Experiment gives KO3Br (R3m) at ambient pressure a volume of 16.95 Å³/atom (diffraction). LDA gives KO3Br (R3m) (P = 1.5 GPa) a mean atomic volume of 15 Å³/atom.
r2SCAN predicts that NbTaC2 (P-4m2) has a min. optical phonon freq. at Γ (imag. as negative) of 139.6 cm⁻¹, a phonon-induced electrical resistivity parallel to the basal plane at 300 K of 17.21 μΩ·cm, a ρ_c (phonon-limited, 300 K) of 18.28 μΩ·cm, a λ_e-ph of 0.542 and a mean free path of electrons at 300 K of 6.610 nm.
r2SCAN+U gives VFeO3 (P-1) a formation energy from the elements of -2.1 eV per atom.
PBEsol on HSE06 bands with spin–orbit coupling predicts that AlGaP2 (P-4m2) (under biaxial strain of -2% in the (001) plane) (remark: doubtful) has an isotropically averaged electron mobility μ_e at 300 K of 248.8 cm2/V·s, a directionally averaged electron mobility in the plane of the applied strain at T = 300 K of 189.7 cm2/V·s and an electron mobility perpendicular to the strained plane at 300 K of 367.1 cm2/V·s.
As measured, FeSb2 (Pnnm) has a formation enthalpy of -15.1 kJ/mol, or -0.0522 eV/atom (298 K). PBE gives FeSb2 (Pnnm) a formation energy from the elements of 0.0 eV per atom.
r2SCAN gives Al6Fe6Y (Immm) a formation energy from the elements of -0.3 eV per atom.
MACE-MPA-0+D3(BJ) (machine-learned potential) gives a two-dimensional (2D) nanosheet of Ga2SeS (R3m) (3 layers thick) a cleaving energy of 0.3 J m⁻².
In the lab, CoSi2 (Fm-3m) shows a density of 4.95 g/cm³ (cubic) and a cohesive energy of 341.1 kcal/mol (latent heat of sublimation). PBE predicts that fluorite-type CoSi2 (Fm-3m) has a mass density of 4.97 g/cm^3, a formation energy with respect to competing phases of -65 meV/atom, a crystal binding energy relative to isolated atoms of 5.18 eV per atom and a DOS at the Fermi level of 0.35 per eV per atom.
Experimentally, Al0.5Ga0.5As (alloy, F-43m) at ambient pressure has a thermal conductivity of 11 W/(m K) (alloy). PET-OMat-S+D3(BJ) (machine-learned potential) predicts that GaAlAs2 (P3m1) (at 8 GPa) has an average κ_L at 300 K of 26.19 W/m-K, a κ_L perpendicular to c at 300 K of 26.96 W/m-K, a lattice thermal conductivity in the c direction at 300 K of 24.64 W/m-K and a mean κ_lat of the monoisotopic crystal at T = 300 K of 26.48 W/m-K.
PBE predicts that CsLiVTe2 (I-4m2) has a mass density of 4.50 g/cm^3, a formation energy with respect to competing phases of 92 meV/atom, a crystal binding energy relative to isolated atoms of 3.19 eV per atom and a DOS at the Fermi level of 0.54 per eV per atom.
r2SCAN+U gives FeMgF6 (C2/c) a mass density of 3.53 g/cm^3 and a formation energy with respect to competing phases of 33 meV/atom.
Experimentally, SnTi3C2 (P63/mmc) has a density of 5.95 g/cm³ (theoretical density from lattice parameters). r2SCAN gives SnTi3C2 MAX phase (P63/mmc) a mass density of 5.97 g/cm^3, a formation energy with respect to competing phases of -16 meV/atom, a crystal binding energy relative to isolated atoms of 6.32 eV per atom and a DOS at the Fermi level of 0.33 per eV per atom.
r2SCAN+rVV10, from the Fermi surface predicts that Ta3TeSe5 (P3m1) has a mean free-carrier plasma frequency ω_pl of 4.18 eV.
r2SCAN predicts that AgBPO2F5 (P1) has a magnetization M of 0.0 μ_B/atom.
Measurements on Ti2CaO4 (Cmcm) find a volume of 10.87 Å³/atom (diffraction). r2SCAN predicts that Ti2CaO4 (Cmcm) has a mean atomic volume of 11 Å³/atom.
r2SCAN gives NiBrCl (Pmn21) a mean atomic volume of 21 Å³/atom.
PBEsol on HSE06 bands with spin–orbit coupling predicts that antifluorite Na2Se (P = 0.5 GPa) has an isotropically averaged electron mobility μ_e at 300 K of 112.9 cm2/V·s.
r2SCAN+rVV10 gives HgPd3 (I4/mmm) a formation energy from the elements of -0.2 eV per atom.
HSE06 predicts that GaIn2FeTe4 (C2) has a calculated electronic band gap of 0.5 eV.
effective-mass theory with HSE06 parameters gives gallium-doped silicon (4×10¹⁴ cm⁻³) at a strain of +0.45% a ⟨r²⟩^(1/2) of 2.45 nm.
PBEsol gives Al2BSb3 (P3m1) a mean atomic volume of 25 Å³/atom.
PBE predicts that ZnCs4O3 (C2/c) has a formation energy from the elements of -1.2 eV per atom.
PBE gives orthorhombic SnCsBr3 a magnetization M of 0.0 μ_B/atom.
HSE06@PBE gives AlB2P2As (I-4m2) (ε_[001] = +1.5%, uniaxial) a calculated electronic band gap of 1.2 eV.